DFT results

At the DFT (PBEsol) level, CaRuZnH6 in F-43m, #216 (remark: without LO-TO splitting) shows a top zone-centre optical mode of 1910 cm⁻¹.
According to DFT (r2SCAN), B1 indium(III) arsenide has a density of 6.86 g/cm^3, a decomposition energy ΔEd (compound minus competing phases) of 241 meV per atom, an energy of cohesion of 2.78 eV/atom and a Fermi-level density of states of 0.58 per eV per atom. Experimentally, InAs (F-43m) has a density of 5.66 g/cm³ (given as specific gravity) and a cohesive energy of 2.82 eV per atom (enthalpy of atomisation).
At the DFT (r2SCAN) level, CaSnP2Se6 in P1, #1 shows a computed minimum direct band gap of 2.02 eV.
At the DFT (r2SCAN) level, a BaNi12B6(0001) slab in R-3m, #166 (without spin polarization) shows a surface formation energy of 2.2 J/m2.
According to vdW-DF-C09, a BaSrHf2O6(100) slab in I-42m, #121 (8.8 Å thick layer) has a valence band maximum below the vacuum level of 5.6 eV.
At the LAK level, YScAlN3 in P3m1 shows an average volume per atom of 12 A^3/atom.
According to r²SCAN+rVV10, Ni3GeBiS2 in C2/m has an average volume per atom of 17 A^3/atom.
At the PET-OMAD-S (machine-learned potential) level, Hf4Ni4Sn3Ge in P-43m, #215 shows an aggregate shear-wave velocity VS of 2.587 km/s and a θD^el of 328.0 K.
At the DFT (PBEsol) level, GaBAs2 in P-4m2, #115 (remark: doubtful) shows an average κL at 300 K of 50.47 W m⁻¹ K⁻¹, a κL (⊥ c, 300 K) of 55.76 W m⁻¹ K⁻¹, a κph ∥ c at 300 K of 39.88 W m⁻¹ K⁻¹ and an average lattice thermal conductivity of the isotopically pure crystal at 300 K of 53.01 W m⁻¹ K⁻¹.
At the r²SCAN+D3(BJ) level, cubic barium tin oxide (P = 20 GPa) shows an average electron effective mass of 0.25 mₑ. As measured, BaSnO3 (cubic perovskite, Pm-3m) has an electron mass of 0.19 m_e (film, 1.6e+19 carriers per cm³, n-type doped).
According to DFT (r2SCAN), La2CF in P-3m1 has a magnetic moment per atom of 0.0 μ_B/atom.
According to rev-vdW-DF2, vacancy-ordered double perovskite potassium bromoplatinate has a formation enthalpy of -1.0 eV/atom. In the lab, K2PtBr6 (Fm-3m) shows a formation enthalpy of -1040 kJ/mol (single crystal, 298 K).
According to SevenNet-0 (machine-learned potential), AuIn2 in Fm-3m has an average volume per atom of 25 A^3/atom. When it is measured, the volume is 22.91 Å³/atom (diffraction).
At the WC level, a ThCr2Si2-type LaPd2As2(100) slab (4.3 Å thick layer) shows a vacuum work function of 4.6 eV.
At the DFT (r2SCAN) level, AgBi2MgO6 in R3, #146 shows an average volume per atom of 14 A^3/atom.
According to rev-vdW-DF2, BaTe2 (barium ditelluride) in I4/mcm, #140 has a computed minimum direct band gap of 1.15 eV.
At the DFT (PBEsol) level, Sr3Ta5O15 in P4/mmm, #123 (compare: mixture) shows a V0 (PBEsol) of 13.53 A^3/atom and an energy of formation ΔEf (GGA-PBEsol) of -3.061 eV/atom.
At the r²SCAN+rVV10 level, Sr2CuO2Br in R-3m, #166 shows a shear modulus of 20 GPa and an elastic modulus of 55 GPa.
According to r²SCAN+rVV10, RuPSe in P21/c, #14 has a shear modulus of 115 GPa and an elastic modulus of 282 GPa.
According to r²SCAN+rVV10, a rock-salt lead(II) telluride(100) slab has a surface formation energy of 0.3 J/m2.
According to r²SCAN+U, Ba2CuV2O8 in C2/m, #12 (remark: the magnetic order is undecided) has a magnetic moment per atom of 0.0 μ_B/atom.
At the DFT (r2SCAN) level, NaIrHgH6 in F-43m, #216 shows a density of 8.16 g/cm^3 and an energy of cohesion of 2.62 eV/atom.
According to isotropic Eliashberg theory in PBEsol, YPt2B2C in I4/mmm has a Tc (isotropic Migdal–Eliashberg) of 16.0 K. In experiments on YPt2B2C (I4/mmm), the superconducting temperature is 10 K (LuNi2B2C type).
According to r²SCAN+D4, 1T-platinum(IV) sulfide has a density of 7.58 g/cm^3 and a decomposition energy ΔEd (compound minus competing phases) of -87 meV per atom. Experimentally, PtS2 (P-3m1) has a density of 7.66 g/cm³ (hexagonal, powder).